PtBaP (P-6m2) / r2SCAN / mass density 8.30 g cm⁻³ / energy relative to competing phases 69 meV atom⁻¹ / cohesive energy of the solid 4.88 eV per atom / DOS at the Fermi level 0.44 per eV per atom
InPt2La2 (P4/mbm) / r²SCAN, from the Fermi surface / ⟨ωp⟩ 3.76 eV
half-Heusler MgLiN / HSE06 / calculated energy gap 3.53 eV [experiment: MgLiN (alloy, Fm-3m): band gap 3.2 eV (photoacoustic spectroscopy)]
GeSiC2 (R3m), +2.4% biaxial strain in the (0001) plane / PBEsol / εzz (z normal to the (0001) plane) -0.410 %
W3CrN6 (C2/m) / r2SCAN / elastic shear modulus 220 GPa / Young's modulus 536 GPa
ScAlN2 (P4/nmm), +2.4% biaxial strain in the (001) plane / RPBE / calculated energy gap 0.36 eV
GaAuLa (P63/mmc) / vdW-DF-C09 / volume per atom 22.9 Å³/atom
NaCl-type BaTe, +0.75% [110] uniaxial strain / MACE-MPA-0 (machine-learned potential) / volume per atom 44.6 Å³/atom [experiment: unstrained BaTe (Fm-3m): volume 42.62 Å³/atom (diffraction)]